Within DFT (PBEsol), B2PSb (space group P-4m2, no. 115) (with the lattice vectors of B2PAs) is found to have a minimum optical phonon frequency ω_min at the Γ point (imaginary modes negative) of 189.7 cm-1.
Within DFT (PBEsol), B4WY (space group P6/mmm, no. 191) is found to have a minimum optical phonon frequency ω_min at the Γ point (imaginary modes negative) of 153.1 cm-1.
Within hybrid DFT (HSE06), Li4SrSb2 (space group R-3m) (+3% shear strain between [1-100] and [0001]) is found to have a minimum optical phonon frequency ω_min at the Γ point (imaginary modes negative) of 65.26 cm-1.
zinc blende silicon carbide (+3% isotropic strain within the (111) plane) was studied in DFT (r2SCAN), where its minimum optical phonon frequency ω_min at the Γ point (imaginary modes negative) equals 733.8 cm-1.
sphalerite (zinc sulphide) (+1.6% isotropic strain within the (110) plane) was studied in DFT (PBEsol), where its minimum optical phonon frequency ω_min at the Γ point (imaginary modes negative) equals 264.8 cm-1, its orientation-averaged phonon thermal conductivity at 300 K equals 35.64 W m⁻¹ K⁻¹ and its lattice thermal conductivity (κ_xx + κ_yy + κ_zz)/3 at 300 K with one isotope per element equals 39.75 W m⁻¹ K⁻¹. In experiments on unstrained ZnS (F-43m), the thermal conductivity is 27 W/(m K) (m-ZnS grade).
Within DFT (r2SCAN), EuMg5 (space group P6/mmm, no. 191) is found to have a minimum optical phonon frequency ω_min at the Γ point (imaginary modes negative) of 52.49 cm-1.
CuAu-ordered AlAs2Ga (space group P-4m2, no. 115) (-2.25% isotropic strain within the (100) plane) was studied in DFT (r2SCAN), where its minimum optical phonon frequency ω_min at the Γ point (imaginary modes negative) equals 88.85 cm-1, its orientation-averaged phonon thermal conductivity at 300 K equals 46.37 W m⁻¹ K⁻¹, its basal-plane (⊥ c) lattice thermal conductivity at T = 300 K equals 48.35 W m⁻¹ K⁻¹, its c-axis lattice thermal conductivity at 300 K equals 42.41 W m⁻¹ K⁻¹ and its lattice thermal conductivity (κ_xx + κ_yy + κ_zz)/3 at 300 K with one isotope per element equals 47.17 W m⁻¹ K⁻¹. In experiments on unstrained Al0.5Ga0.5As (alloy, F-43m), the thermal conductivity is 11 W/(m K) (alloy).
Within DFT (PBEsol), Hf2NbN (space group Cmmm) is found to have a minimum optical phonon frequency ω_min at the Γ point (imaginary modes negative) of 116.9 cm-1.
Within rVV10, I2Sr2Te (space group P-3m1, no. 164) (+1% isotropic strain within the (0001) plane) is found to have a minimum optical phonon frequency ω_min at the Γ point (imaginary modes negative) of 45.31 cm-1.
Within DFT (PBEsol), smithsonite (zinc carbonate) (space group R-3c, no. 167) (at a pressure of 1.5 GPa) is found to have a minimum optical phonon frequency ω_min at the Γ point (imaginary modes negative) of 146.9 cm-1, an orientation-averaged phonon thermal conductivity at 300 K of 5.675 W m⁻¹ K⁻¹, a basal-plane (⊥ c) lattice thermal conductivity at T = 300 K of 5.550 W m⁻¹ K⁻¹, a c-axis lattice thermal conductivity at 300 K of 5.925 W m⁻¹ K⁻¹ and a lattice thermal conductivity (κ_xx + κ_yy + κ_zz)/3 at 300 K with one isotope per element of 5.766 W m⁻¹ K⁻¹. Experiment gives ZnCO3 (R-3c) a thermal conductivity of 3.31 W/(m K) (polycrystal, 99% dense, 308 K, measured on a machined disk). Experiment gives ZnCO3 (smithsonite, R-3c) at ambient pressure a thermal conductivity of 2.56 W/(m K) (298 K).
Mg3NSb (space group Pm-3m, no. 221) (at a pressure of 6 GPa) was studied in DFT (r2SCAN), where its minimum optical phonon frequency ω_min at the Γ point (imaginary modes negative) equals 176.5 cm-1, its orientation-averaged phonon thermal conductivity at 300 K equals 12.10 W m⁻¹ K⁻¹ and its lattice thermal conductivity (κ_xx + κ_yy + κ_zz)/3 at 300 K with one isotope per element equals 12.55 W m⁻¹ K⁻¹.
Nb2Ta4Mo3 (space group P-3m1) was studied in SevenNet-0 (machine-learned potential), where its minimum optical phonon frequency ω_min at the Γ point (imaginary modes negative) equals 56.48 cm-1.
Within DFT (PBEsol), V3Ru (space group Immm) (on the lattice of Nb3Ru) is found to have a minimum optical phonon frequency ω_min at the Γ point (imaginary modes negative) of 104.7 cm-1.
AlNaS2 (space group C2/c, no. 15) (with the lattice vectors of InAlS2) was studied in hybrid DFT (HSE06), where its minimum optical phonon frequency ω_min at the Γ point (imaginary modes negative) equals 29.90 cm-1.
Al3CrHg2O8 (space group R-3m, no. 166) was studied in PET-OMat-S (machine-learned potential), where its minimum optical phonon frequency ω_min at the Γ point (imaginary modes negative) equals 79.03 cm-1.
Cu3Au-type CdPt3 ((001) biaxial strain, ε_∥ = +1.6%, ε_⊥ = 0) was studied in DFT (PBEsol), where its minimum optical phonon frequency ω_min at the Γ point (imaginary modes negative) equals 103.0 cm-1.
Au3CsRb2Sb2 (space group R-3m, no. 166) (with the lattice vectors of CsRb2Au3As2) was studied in DFT (PBEsol), where its minimum optical phonon frequency ω_min at the Γ point (imaginary modes negative) equals 35.58 cm-1.
Within DFT (PBEsol), B2PN (space group I-42d) is found to have a minimum optical phonon frequency ω_min at the Γ point (imaginary modes negative) of 391.2 cm-1, an average electronic part of the relative permittivity of 7.864, a direction-averaged CLTE at 300 K of 2.632 10⁻⁶/K, an in-plane (⊥ c) coefficient of linear thermal expansion at 300 K of 2.565 10⁻⁶/K, a CTE ∥ c at 300 K of 2.766 10⁻⁶/K and a mean Gruneisen parameter ⟨γ⟩ (300 K) of 0.789.
Within SCC-DFTB (tight binding), hexagonal diamond silicon (space group P63/mmc, no. 194) is found to have a minimum optical phonon frequency ω_min at the Γ point (imaginary modes negative) of 125.6 cm-1.
Within DFT (PBEsol), GaIn4P2Sb3 (space group R3m, no. 160) (+1% isotropic strain within the (0001) plane) is found to have a minimum optical phonon frequency ω_min at the Γ point (imaginary modes negative) of 26.97 cm-1.
Ge3Hg4SiTe4 (space group P3m1, no. 156) (-0.75% isotropic strain within the (0001) plane) was studied in DFT (r2SCAN), where its minimum optical phonon frequency ω_min at the Γ point (imaginary modes negative) equals 35.42 cm-1.
SbSeO (space group I4/mmm) (on the lattice of BiSeO) was studied in MACE-MPA-0 (machine-learned potential), where its minimum optical phonon frequency ω_min at the Γ point (imaginary modes negative) equals -122.5 cm-1.
C2Cr2Nb (space group R-3m, no. 166) (uniaxial strain ε = +1.5% along [1-100]) was studied in DFT (r2SCAN), where its minimum optical phonon frequency ω_min at the Γ point (imaginary modes negative) equals 133.2 cm-1.
Within SOGGA11, Rb2NaAuO (space group P4/mmm) is found to have a minimum optical phonon frequency ω_min at the Γ point (imaginary modes negative) of -130.7 cm-1.
Within DFT (PBEsol), CuMgSr2 (space group P4mm, no. 99) is found to have a minimum optical phonon frequency ω_min at the Γ point (imaginary modes negative) of 56.99 cm-1, a phonon-limited basal-plane resistivity at 300 K of 25.32 uOhm cm, a c-axis resistivity due to electron-phonon scattering at 300 K of 21.25 uOhm cm, an electron-phonon coupling constant λ of 0.284 and an electron mean free path at 300 K of 9.299 nm.
CsAg2Cl3 (space group Immm) was studied in SevenNet-0+D3(BJ) (machine-learned potential), where its minimum optical phonon frequency ω_min at the Γ point (imaginary modes negative) equals 24.18 cm-1.
anticotunnite lithium oxide (uniaxial strain ε = +1% along [010]) was studied in r2SCAN+D4, where its minimum optical phonon frequency ω_min at the Γ point (imaginary modes negative) equals 159.5 cm-1, its average electronic part of the relative permittivity equals 2.865 and its n_∞ (orientational average) equals 1.693. As measured, unstrained Li2O (Fm-3m) has an electronic permittivity of 2.68 (infrared reflectivity) and a refractive index of 1.64 (at 590 nm).
Within LC-ωPBE, ClCsHRb (space group R3m, no. 160) (-0.8% isotropic strain within the (0001) plane) is found to have a minimum optical phonon frequency ω_min at the Γ point (imaginary modes negative) of 49.42 cm-1.
Pd3NiCu2 (space group P4/mmm) was studied in DFT (PBEsol), where its minimum optical phonon frequency ω_min at the Γ point (imaginary modes negative) equals 109.7 cm-1.
Ba2ScBiO6 (space group R-3) (-1% biaxial strain in the (0001) plane) was studied in DFT (PBEsol), where its minimum optical phonon frequency ω_min at the Γ point (imaginary modes negative) equals -41.92 cm-1.
Al5As2Sb3 (space group Imm2) was studied in DFT (r2SCAN), where its minimum optical phonon frequency ω_min at the Γ point (imaginary modes negative) equals 61.34 cm-1, its orientation-averaged phonon thermal conductivity at 300 K equals 38.70 W m⁻¹ K⁻¹ and its lattice thermal conductivity (κ_xx + κ_yy + κ_zz)/3 at 300 K with one isotope per element equals 39.70 W m⁻¹ K⁻¹.
Within DFT (PBEsol), BiNb2O6 (space group C2/m, no. 12) is found to have a minimum optical phonon frequency ω_min at the Γ point (imaginary modes negative) of 36.04 cm-1.